{"formula": "Rb2LiAlSb2", "sg": "Ibam", "xc": "DFT (PBE)", "computed minimum direct energy gap [eV]": 1.26}
{"formula": "monoclinic Mn₆Y₂O₉", "sg": "C2/m", "xc": "r2SCAN+U", "computed minimum direct energy gap [eV]": 2.31}
{"formula": "LuZnGaO4", "sg": "R3m", "xc": "HSE06 hybrid DFT", "computed minimum direct energy gap [eV]": 4.09, "mass density [g/cm3]": 7.38}
{"formula": "cubic PaRhBa₂O₆", "sg": "Fm3̄m", "xc": "HSE06 hybrid DFT", "computed minimum direct energy gap [eV]": 3.86}
{"formula": "orthorhombic Sn₃TlRb₂F₉", "sg": "Amm2", "xc": "HSE06 hybrid DFT", "computed minimum direct energy gap [eV]": 4.48, "computed Eg^SOC [eV]": 4.16}
{"formula": "orthorhombic NiK₂S₂", "sg": "Ibam", "xc": "HSE06 hybrid DFT", "computed minimum direct energy gap [eV]": 2.60}
{"formula": "Sr2Ag3Bi3S8", "sg": "R-3m", "xc": "HSE06 hybrid DFT", "computed minimum direct energy gap [eV]": 2.22}
{"formula": "CsTlCd2Cl6", "sg": "P-6m2", "xc": "r2SCAN meta-GGA", "computed minimum direct energy gap [eV]": 4.25}
{"formula": "orthorhombic ZnMg₃S₄", "sg": "Pmn2₁", "xc": "r2SCANh", "computed minimum direct energy gap [eV]": 4.38, "mass density [g/cm3]": 2.53, "decomposition energy (negative if stable) [meV/atom]": 26}
{"formula": "trigonal HgCs₄Te₂", "sg": "P3m1", "xc": "HSE06 hybrid DFT", "computed minimum direct energy gap [eV]": 2.52}
{"formula": "monoclinic As₂SeS₂", "sg": "P2₁", "xc": "HSE06 hybrid DFT", "computed minimum direct energy gap [eV]": 2.28}
{"formula": "orthorhombic MgLi₂GeS₄", "sg": "Pmn2₁", "xc": "HSE06 hybrid DFT", "computed minimum direct energy gap [eV]": 3.91}
{"formula": "rhombohedral In₃PTe₂", "sg": "R3m", "xc": "HSE06 hybrid DFT", "computed minimum direct energy gap [eV]": 1.16}
{"formula": "half-Heusler BiCoZr", "xc": "HSE06 hybrid DFT", "computed minimum direct energy gap [eV]": 2.27}
{"formula": "orthorhombic Re₂WSr₂O₁₂", "sg": "Pba2", "xc": "HSE06 hybrid DFT", "computed minimum direct energy gap [eV]": 4.00}
{"formula": "Ba2AuBi", "sg": "Fm-3m", "xc": "r2SCAN meta-GGA", "computed minimum direct energy gap [eV]": 1.10}
{"formula": "tetragonal BiCaLi", "sg": "P4/nmm", "xc": "HSE06 hybrid DFT", "computed minimum direct energy gap [eV]": 1.35}
{"formula": "tetragonal TiCu₂K₂S₄", "sg": "P4₂/mcm", "experiment": "band gap 2.04 eV (optical absorption)", "xc": "HSEsol", "computed minimum direct energy gap [eV]": 2.83, "mass density [g/cm3]": 3.28, "decomposition energy (negative if stable) [meV/atom]": -67}
{"formula": "tetragonal CdBaSbF", "sg": "P4/nmm", "xc": "HSE06 hybrid DFT", "computed minimum direct energy gap [eV]": 0.87}
{"formula": "cubic InN (indium nitride)", "sg": "F4̄3m", "experiment": "band gap 0.61 eV (zincblende, direct)", "xc": "HSE06 hybrid DFT", "computed minimum direct energy gap [eV]": 0.50}
{"formula": "hexagonal KICl₂ (potassium dichloroiodate)", "sg": "P6₃/mmc", "xc": "HSE06 hybrid DFT", "computed minimum direct energy gap [eV]": 2.65}
{"formula": "monoclinic AuHgBiS₃", "sg": "Cc", "xc": "HSE06 hybrid DFT", "computed minimum direct energy gap [eV]": 2.41}
{"formula": "hexagonal Tl₂IBr", "sg": "P6₃/mmc", "xc": "HSE06 hybrid DFT", "computed minimum direct energy gap [eV]": 2.48}
{"formula": "tetragonal TiRbO₂F", "sg": "P4/mmm", "xc": "r2SCAN+rVV10", "computed minimum direct energy gap [eV]": 1.98}